First-principles data

## RbLaW2O8 (C2/m), electrons
r²SCAN+SOC results
remark: The electrons are so heavy that they may hop rather than move in bands, which the calculation assumes
Seebeck coefficient at 600 K (doping 1e+18 per cm³): -763 μV/K
Seebeck coefficient at 600 K (doping 1e+19 per cm³): -565 μV/K
Seebeck coefficient at 600 K (doping 1e+20 per cm³): -366 μV/K
Seebeck coefficient at 600 K (doping 1e+21 per cm³): -163 μV/K

## CeVO$_{4}$ (I4$_{1}$/amd)
BEEF-vdW results
volume: 15 Å³ per atom
observed: volume = 14.62 Å³/atom (diffraction)

## SrGeF$_{6}$ (R$\bar{3}$), hole carriers
HSE06+SOC results
remark: The holes are so heavy that they may hop rather than move in bands, which the calculation assumes
highest power factor over relaxation time (300 K): 10 ×10¹⁰ W/(m K² s)
highest power factor over relaxation time (600 K): 8.9 ×10¹⁰ W/(m K² s)
highest power factor over relaxation time (900 K): 7.7 ×10¹⁰ W/(m K² s)

## BaAl$_{2}$O$_{4}$ (Ama2)
r2SCAN meta-GGA results
largest Pockels coefficient: 0.76 pm/V
largest n3r: 3.66 pm/V
largest n3r over the permittivity along the field: 0.41 pm/V

## TiNbMoZn (P4mm)
r2SCAN meta-GGA results
unscreened plasma energy of free electrons: 4.11 eV
least unscreened plasma energy over polarisations: 3.93 eV
lowest plasmon: 15.56 eV
sunlight absorbed by an opaque piece: 41 %
daylight through a 10 nm film: 18 %
width of hyperbolic range: 0.00 eV

## Co$_{5}$In (Cmmm)
r²SCAN+SOC results
magnetic anisotropy constant: 0.56 MJ/m³
magnetic anisotropy energy: 0.052 meV per magnetic atom
magnetic anisotropy field: 0.97 T
magnetic hardness parameter: 0.58
bound on the energy product: 416 kJ/m³
spin magnetisation: 1.45 T

## Na$_{6}$UMo$_{4}$O$_{18}$ (P$\bar{1}$)
r2SCAN meta-GGA results
volume: 15 Å³ per atom
observed: volume = 14.95 Å³/atom (diffraction)

## CaTmCuSe2S (Cmcm)
HSE06 hybrid DFT results
remark: 4f levels left out
calculated least direct gap: 2.31 eV

## Y$_{3}$O$_{3}$Se (R$\bar{3}$)
r2SCAN meta-GGA results
electron mass (in the ab plane): 0.54 m_e
electron mass (along c): 0.97 m_e

## AgSn$_{2}$SbSe$_{4}$ (P2/m)
r²SCAN+rVV10 results
elastic constant (C44): 34.4 GPa
elastic constant (C55): 34.4 GPa
elastic constant (C66): 27.6 GPa
elastic constant (C15): -18.6 GPa
elastic constant (C25): 13.4 GPa
elastic constant (C35): -4.5 GPa

## Sc$_{10}$Al$_{4}$O$_{3}$ (I4/mmm)
r2SCAN meta-GGA results
volume: 18 Å³ per atom

## AsS$_{5}$F (P1)
r²SCAN+rVV10 and r²SCAN results
strongest Raman line: 369 cm-1
strongest Raman line percent of area: 13
strongest Raman line efficiency: 750 ×10⁻⁹ per cm per sr
total Raman efficiency: 6000 ×10⁻⁹ per cm per sr
mean electronic permittivity: 5.39

## RhPtZnGa (Pmmm)
r2SCAN meta-GGA results
plasma frequency: 5.04 eV
rms Fermi velocity: 8.01 ×10⁵ m/s
resistivity times mean free path: 16.6 ×10⁻¹⁶ Ω m²
lowest plasma frequency: 4.09 eV
highest plasma frequency: 6.18 eV
resistivity times mean free path along best axis: 11.0 ×10⁻¹⁶ Ω m²

## high-temperature tetragonal La$_{2}$CuO$_{4}$ (1 0 3) surface, half a layer of O termination above O and La, from the bulk band edges
r2SCAN meta-GGA results
surface electron affinity: 3.7 eV

## Sr2LaMoO6 (C2/m)
r²SCAN+U results
remark: has imaginary modes
most imaginary phonon frequency: -69 cm-1
highest phonon frequency: 752 cm-1

## Fm-3m LiI(100) on Pm-3m RbGeI3(100)
r²SCAN+rVV10 with HSE06 band edges results
valence offset (film less substrate): -1.47 eV
conduction offset (film less substrate): 3.14 eV

## Mg$_{4}$Bi$_{3}$ (I$\bar{4}$3d)
r²SCAN+rVV10 results
energy of formation: -0.2 eV per atom

## La$_{2}$Pd$_{6}$GaB (Pmmn)
r2SCAN meta-GGA results
resistivity times mean free path along worst axis: 27.7 ×10⁻¹⁶ Ω m²

## BaSrNi$_{3}$ (P3m1)
r²SCAN+rVV10 results
states at the Fermi level: 0.66 per eV per atom

## Be2NOF5 (P212121), (100) surface
r²SCAN+rVV10 results
surface ionization energy: 8.9 eV

## Nb$_{2}$Pd (P4/nmm)
optPBE-vdW results
density of states within about 0.2 eV of the Fermi level: 0.867 states/eV per atom

## SrMoO$_{4}$ (001) covered by Ag (111)
r²SCAN+rVV10 results
remark: this method failed a lab check: a work of adhesion's change between two substrates
work of separation: 0.51 J/m²
work of adhesion (at most twice the metal's surface energy): 0.51 J/m²
contact angle: 126 degrees

## ordered V$_{3}$Ga$_{0.75}$Al$_{0.25}$ (Pmmm)
r2SCAN meta-GGA results
mean Bader basin volume (V): 12.8 Å³
mean Bader basin volume (Ga): 17.8 Å³
mean Bader basin volume (Al): 14.9 Å³

## CaLa2NiPt8 (R-3m)
r2SCAN meta-GGA results
net moment: 0.1 μB per atom

## RbNa$_{2}$ (P6/mmm)
r2SCAN meta-GGA results
net moment: 0.0 μB per atom

## pyrochlore Lu$_{2}$Sn$_{2}$O$_{7}$, Lu 4d level, reference: lutetium, in space group 194
r2SCAN meta-GGA results
binding energy shift: -0.82 eV
initial state part of the shift: -2.99 eV
screening part of the shift: 2.17 eV

## BiInSe2 (C2/m)
r²SCAN+rVV10 results
states at the Fermi level: 0.022 per eV per atom

## LaNi$_{2}$GaN (Cmcm)
r2SCAN meta-GGA results
mean Bader charge (La): 1.70 e
mean Bader charge (Ni): -0.10 e
mean Bader charge (Ga): -0.02 e
mean Bader charge (N): -1.49 e

## TiPt$_{2}$Cu$_{2}$ (C2/m)
r2SCAN meta-GGA results
field gradient Vzz (Ti): 3.79 ×10²¹ V/m²
field gradient's asymmetry (Ti): 0.12
quadrupole coupling size (Ti): 22.6 MHz
highest NQR line (Ti): 4.84 MHz
field gradient Vzz (Cu): 1.31 ×10²¹ V/m²
field gradient's asymmetry (Cu): 0.85

## half-Heusler HfIrAs (F-43m)
r2SCAN meta-GGA results
density: 13.10 g/cm³
energy above competing phases: -53 meV/atom
cohesive energy: 6.48 eV/atom
states at Fermi level: 0.00 per eV per atom

## Mg$_{2}$Rh$_{5}$GaSi$_{2}$ (P4/mbm)
r2SCAN meta-GGA results
quadrupole coupling size (Ga): 14.1 MHz
highest NQR line (Ga): 7.07 MHz
field gradient Vzz (Si): -1.65 ×10²¹ V/m²
field gradient's asymmetry (Si): 0.57

## amorphous HfO$_{2}$-Al$_{2}$O$_{3}$-Ta$_{2}$O$_{5}$ (20 mol% Al$_{2}$O$_{3}$ and 13.3 mol% Ta$_{2}$O$_{5}$, balance HfO$_{2}$)
r²SCAN+rVV10 results
remark: a learned potential made the glass
density: 7.598 g/cm³
Young's modulus: 136.202 GPa
mean coordination of the cations: 5.755
mean bond length: 2.008 Å
formation energy: -3.433 eV/atom